DFT results

HfZrCAs (space group P4/mmm) by PBE => volume 16.7 A^3/atom
tetragonal Br1 F1 Na2 (space group P4/mmm, no. 123) by PET-OMAD-S (machine-learned potential) (remark: doubtful: the cell and its end members may not have kept one structure) => energy relative to the composition-weighted average of NaF and NaBr in their Fm$\bar{3}$m forms 197.8 meV atom⁻¹
clinopyroxene CaZnGe$_2$O$_6$ by DD-r2SCANH with spin-orbit coupling => calculated band-gap energy 6.01 eV
Co2Sc3F15 (space group P2/m) by r2SCAN+U => calculated smallest direct gap 2.34 eV
Ge with 10% Si, doped with 10^20.11 cm⁻³ Ga, grown at 600 °C by r2SCAN (remark: an upper limit) => common logarithm of the compensating charge per cubic centimetre 12
hexagonal sodium zinc antimonide (space group P6$_3$mc, no. 186) by PBE => density 4.97 g/cm3, decomposition energy ΔE$_d$ (compound minus competing phases) 9 meV atom⁻¹, cohesive energy 1.94 eV/atom
tetragonal Co1 Ge2 Mn2 (space group I4/mmm, no. 139) by r2SCAN => density 7.68 g/cm3, cohesive energy 3.77 eV/atom, DOS at E$_F$ 0.438 per eV per atom
TaSbO4 (space group C2/c) by HSE06 => calculated smallest direct gap 3.46 eV, density 7.41 g/cm3, decomposition energy ΔE$_d$ (compound minus competing phases) -21 meV atom⁻¹; vs lab value: TaSbO4 (stibiotantalite, Pna21): density 7.53 g/cm³; TaSbO4 (Pna21): band gap 3.7 eV (powder, diffuse reflectance)
cubic Na6 O8 S3 (space group Fm$\bar{3}$m, no. 225) by r2SCAN+rVV10 => ΔH$_f$ -1.84 eV/atom
trigonal C2 Hf2 N1 Ti1 (space group P$\bar{3}$m1, no. 164) by SevenNet-l3i5 (machine-learned potential) => lowest Γ-point phonon frequency excluding acoustic modes (imaginary reported as negative) 98.00 1/cm
rhombohedral gadolinium dichloride (space group R3m, no. 160) by HSE06+D3 => max. atomic moment 7.29 Bohr magnetons, μ$_{0M}$ 1.24 T, magnetic energy difference ΔE = E$_{other}$ − E$_{FM}$ (lowest-energy other order) 0.0 meV per magnetic atom
ScInN2 (space group P4/mmm), -1% biaxial strain in the (001) plane by PBEsol => lowest Γ-point phonon frequency excluding acoustic modes (imaginary reported as negative) 154.3 1/cm
monoclinic Mg2 N3 Ta1 (space group C2/m, no. 12) by r2SCAN => density 7.23 g/cm3, decomposition energy ΔE$_d$ (compound minus competing phases) -205 meV atom⁻¹, cohesive energy 5.61 eV/atom
cubic Ba2 Li1 O6 Re1 (space group Fm$\bar{3}$m, no. 225), temperature: 300 by Boltzmann equation in PET-MAD, on a structure that the potential relaxed and DFT didn't => MLIP-BTE ⟨κ$_{lat}$⟩ at 300 K 3.58 W/(m K), lattice thermal conductivity along the most conductive direction at 300 K from the Boltzmann transport equation with a machine-learned potential 3.58 W/(m K), lowest principal lattice thermal conductivity (LTC) at 300 K from a phonon BTE calculation with a machine learning potential (MLP) 3.58 W/(m K), anisotropy factor κ$_{lat}$(max)/κ$_{lat}$(min) at T = 300 K from the BTE with MLIP force constants 1.00, average isotopically pure lattice thermal conductivity at 300 K (BTE, machine-learning potential) 3.60 W/(m K), MLIP-predicted mean relative line width of the phonon modes at 300 K from the Peierls-Boltzmann equation 3.3 %
Rb2SnBr4 (space group P4/mmm) by HSE06 => calculated smallest direct gap 0.53 eV
hawleyite (cadmium sulfide), at 6 GPa by GW (G₀W₀@PBE) => calculated band-gap energy 2.14 eV; vs lab value: CdS (sphalerite, F-43m) at ambient pressure: band gap 2.42 eV (298 K)
Fe2Te3Se (space group R-3) by r2SCAN => max. atomic moment 3.15 Bohr magnetons, abs((N_↑ − N_↓)/(N_↑ + N_↓)) at E$_F$ 10 %, magnetic energy difference ΔE = E$_{other}$ − E$_{FM}$ (lowest-energy other order) -32 meV per magnetic atom
trigonal Al1 La1 O5 Si1 (space group P3$_1$, no. 144) by r2SCAN => volume 12.9 A^3/atom
triclinic Br6 Cs1 Fe1 Sb1 (space group P$\bar{1}$, no. 2) by r2SCAN+rVV10 => ΔH$_f$ -0.98 eV/atom
monoclinic Li1 O4 Pd2 Rb3 (space group P2/m, no. 10) by r2SCAN => volume 19.3 A^3/atom
Ra2BaTeO6 (space group Fm-3m) by r2SCAN => density 7.64 g/cm3, decomposition energy ΔE$_d$ (compound minus competing phases) -16 meV atom⁻¹, cohesive energy 4.85 eV/atom
rhombohedral Bi1 Sb1 Se1 Te2 (space group R3m, no. 160), sheet, 2 layers by PBE+D3(BJ) => energy of cleavage 0.47 J/m²
rhombohedral C2 Sn1 Ti1 (space group R$\bar{3}$m, no. 166) by PBEsol => calculated band-gap energy 0.00 eV
monoclinic Ge1 S2 Sn1 (space group P2$_1$/m, no. 11), sheet, 1 layer by LDA (VWN) => calculated band-gap energy 0.95 eV